* CaAg4Ga2 in R-3m: r2SCAN states at the Fermi level 0.34 per eV per atom
* PuZn2 in Fd-3m: r2SCAN electrons per atom (filled shells, Pu 6d) 3.1, band centre from the Fermi level (filled shells, Pu 6d) -2.38 eV, electrons per atom (filled shells, Pu 5f) 5.5, band centre from the Fermi level (filled shells, Pu 5f) -0.85 eV, electrons per atom (filled shells, Zn 3d) 9.9, band centre from the Fermi level (filled shells, Zn 3d) -7.33 eV
* V2IrB2 in Pnnm: r2SCAN mean Bader basin volume (V) 8.6 Å³, mean Bader basin volume (Ir) 17.1 Å³, mean Bader basin volume (B) 8.1 Å³
* TbNi4As2 in P4_2/mnm: r2SCAN states at the Fermi level 0.73 per eV per atom
* Ti6Ir2In in C2/m: r2SCAN interband ε2 (0.5 eV) 62, interband ε2 (0.75 eV) 49, interband ε2 (1 eV) 45, interband ε2 (1.25 eV) 37, interband ε2 (1.5 eV) 32, interband ε2 (2 eV) 25
* CaBePF in P4/nmm: r2SCAN shear modulus 49.9 GPa, Young's modulus 124 GPa, Poisson ratio 0.24, density 2.82 g/cm³, hydrostatic bulk modulus 79.7 GPa, universal anisotropy index 0.24
* BaGd2O4 in Fd-3m: r2SCAN shear modulus 32.2 GPa, Young's modulus 87.7 GPa, Poisson ratio 0.36, density 6.67 g/cm³, hydrostatic bulk modulus 107 GPa, universal anisotropy index 1.0
* MgSnPAs in Cc, (010) surface, 4.2 Å film: HSE06 calculated band gap 2.11 eV
* NiCuGa6 in Cmmm: r2SCAN colour CIELAB (L*) 87, colour CIELAB (a*) -2, colour CIELAB (b*) -1, colour CIELAB (C*) 2
* ScPSe4 in P2_1: HSE06 formation energy -0.86 eV per atom
* Ba3Pt2Sn7 in Cmmm: r2SCAN (remark: metallic, and in good metals electrons carry most of the heat) bulk over shear modulus 1.98, longitudinal sound speed 3.45 km/s, transverse sound speed 1.90 km/s, mean sound speed 2.11 km/s, Debye temperature 205 K, minimum lattice thermal conductivity 0.43 W/(m K)
* CaB2O4 in P6_3: r2SCAN shifted to the HSE06 gap onset of direct absorption at 1 per μm 8.04 eV, calculated onset above band gap 0.20 eV, onset of direct absorption at 10 per μm 8.57 eV, direct absorption at 589 nm 0.00 per μm, efficiency of an ideal solar cell 0.5 μm thick by direct absorption 0.0 %
* gamma′-Ni3Al: PBE formation energy -0.43 eV per atom [expt.: formation enthalpy -150.8 kJ/mol (298 K)]
* LiCa2Ga2N2F in I4/mmm: r2SCAN net magnetic moment 0.00 μB per atom
* NiInGe in F-43m: r2SCAN absorption of a small sphere in water (400 to 700 nm) 12 μm²/μm³, absorption of a small sphere in water (700 to 1350 nm) 7.3 μm²/μm³
* YMg14Si in Amm2: r2SCAN mean Bader basin volume (Y) 21.5 Å³, mean Bader basin volume (Mg) 18.7 Å³, mean Bader basin volume (Si) 44.5 Å³
* Cr2VS4 in C2/m, (20-1) surface, ending in S over Cr, from the bulk band edges: HSE06 surface electron affinity 4.28 eV
* La4Al3O10 in I4/mmm: PBEsol formation energy -3.32 eV per atom
* MgZn2Te3 in Cc: r2SCAN+rVV10 energy above hull 15 meV/atom, cohesive energy 2.80 eV/atom, density 4.99 g/cm³, formation energy with spin-orbit coupling -0.675 eV/atom
* VRu2Ir in Ama2: r2SCAN bulk modulus 307 GPa
* VO2 in P4/ncc, at 300 K: r2SCAN+U lattice thermal conductivity 8.4 W/(m K), isotopically pure lattice thermal conductivity 8.5 W/(m K), lattice thermal conductivity in 100 nm grains 5.1 W/(m K), lattice thermal diffusivity 3.2 mm²/s, isochoric heat capacity 2.65 MJ/(m³ K), heat capacity weighted anharmonic linewidth percent of frequency 1.4 [expt.: VO2 (P21/c): thermal conductivity 3.5 W/(m K) (polycrystal, 99% dense, 295 K, laser flash)]
* Ba4AuIn2 in I4/mmm: r2SCAN states at the Fermi level 0.71 per eV per atom
* Ti3Te2Se2 in C2/m: r2SCAN net magnetic moment 0.07 μB per atom
* B1 ScN: r2SCAN+rVV10 shear modulus 172 GPa, Young's modulus 408 GPa
* amorphous Mo65Ni35: r2SCAN (remark: a learned potential made the glass; not converged) thermopower at 300 K 1.1 μV/K
* BaCu2Sb2Se6 in P-1: r2SCAN+rVV10 field gradient Vzz (Ba) 10.4 ×10²¹ V/m², field gradient's asymmetry (Ba) 0.87, quadrupole coupling size (Ba) 59.6 MHz, highest NQR line (Ba) 33.4 MHz, field gradient Vzz (Cu) 9.94 ×10²¹ V/m², field gradient's asymmetry (Cu) 0.28
* SrAu2Zn2In in P-3m1: r2SCAN resistivity times mean free path along worst axis 34.1 ×10⁻¹⁶ Ω m²
* Be3Zn3S5Se in P3m1, -2% biaxial strain in the (0001) plane: PBEsol static dielectric constant 8.3
* CaIrZnIn in C2/m: r2SCAN bulk modulus 64 GPa
* KCdClF2 in P4/mmm: HSE06 calculated least direct gap 5.71 eV, calculated band gap with spin-orbit coupling 4.62 eV
* Li6Co2O7 in P-1: r2SCAN+U shifted to the HSE06 gap refractive index at long wavelengths 2.38, electronic permittivity 5.66, refractive index at 589 nm 2.70, birefringence at long wavelengths 0.216, birefringence at 589 nm 0.467, onset of direct absorption at 1 per μm 2.49 eV
* vertical indium monoselenide/GeBi2Te4 heterostructure of monolayers: r2SCAN+rVV10 with HSE06 band edges (remark: this method failed a lab check: barrier for holes) hole barrier from the lower sheet into the upper 1.09 eV